[HSE06] Cd3SiO5 (tricadmium silicate) in No. 215: calculated Eg (direct) = 2.62 eV, calculated density = 6.34 g/cm3, energy relative to the most stable decomposition products = 96 meV per atom
[r²SCAN] monazite-type calcium sulphate: calculated Eg (direct) = 7.04 eV
[HSEsol] RbTlIn2Te4 in No. 97: calculated Eg (direct) = 2.14 eV, calculated density = 6.39 g/cm3, energy relative to the most stable decomposition products = 2 meV per atom
[r²SCAN+rVV10] α-cesium chloride in No. 221: calculated Eg (direct) = 5.81 eV [experimental value: band gap 8.3 eV]
[HSE06] NaSn2N3 in No. 36: calculated Eg (direct) = 1.89 eV
[HSE06] CsTlTi2O5 in No. 8: calculated Eg (direct) = 4.23 eV
[HSE06] Rb2ZrBr6 in No. 225: calculated Eg (direct) = 3.77 eV
[HSE06] Lu2MoO6 in No. 121: calculated Eg (direct) = 5.11 eV
[HSE06] Na2LaBiTe4 in C2: calculated Eg (direct) = 1.39 eV
[HSE06] Ba2ZnF6 in No. 87: calculated Eg (direct) = 7.65 eV, calculated density = 5.17 g/cm3
[r²SCAN] delta-aluminium oxyhydroxide in No. 31: calculated Eg (direct) = 6.86 eV
[r²SCAN+rVV10] cubic dicalcium silicide: calculated Eg (direct) = 0.74 eV [experimental value: Ca2Si (Pnma): band gap 0.9 eV (298 K)]
[HSE06] K2CdNiF6 in No. 225: calculated Eg (direct) = 5.29 eV
[r²SCAN+rVV10] RbCoTe2 in No. 2: calculated Eg (direct) = 0.22 eV
[HSE06] PbSnF6 in No. 148: calculated Eg (direct) = 6.95 eV
[HSE06] TlLaS4 in No. 125: calculated Eg (direct) = 2.54 eV
[HSE06] CuGaI4 in Pban: calculated Eg (direct) = 2.27 eV, calculated E_gap with SO coupling = 1.98 eV
[r²SCAN] SrS2 (strontium disulfide) in No. 140: calculated Eg (direct) = 2.46 eV
[HSE06] WI4F2 in No. 12: calculated Eg (direct) = 0.50 eV
[HSEsol] stannite Cu2CdSiTe4 in I-42m: calculated Eg (direct) = 1.34 eV, calculated density = 5.93 g/cm3, energy relative to the most stable decomposition products = -13 meV per atom [experimental value: density 5.86 g/cm³ (stannite, 300 K, X-ray)]
[HSE06] KCuTe in No. 194: calculated Eg (direct) = 1.67 eV
[HSE06] Tl4UO5 in I4/m: calculated Eg (direct) = 2.77 eV
[HSE06] CsSbS2 in No. 15: calculated Eg (direct) = 2.62 eV
[PBE] Y2Se3 in Fddd: calculated Eg (direct) = 1.39 eV
[HSE06] MgGa2Se4 in I-4: calculated Eg (direct) = 2.78 eV [experimental value: band gap 2.96 eV (defect chalcopyrite-like, tetragonal, powder, 300 K, UV-Vis-NIR diffuse reflectance)]
[HSE06] matlockite-type strontium fluorobromide in No. 129: calculated Eg (direct) = 6.47 eV
[HSE06] Ag2TeI4 in P42/mnm: calculated Eg (direct) = 2.04 eV
[r²SCAN] Na2CeO3 in Cmmm, no spin: calculated Eg (direct) = 2.54 eV
[HSE06] NaCuSnS3 in Cmcm: calculated Eg (direct) = 0.49 eV
[PBE] monoclinic potassium hexafluoroyttrate: calculated Eg (direct) = 6.54 eV
[r²SCAN+rVV10] AlGeTe in No. 166: calculated Eg (direct) = 0.88 eV
[HSE06] Cs2NiI6 in No. 225: calculated Eg (direct) = 0.47 eV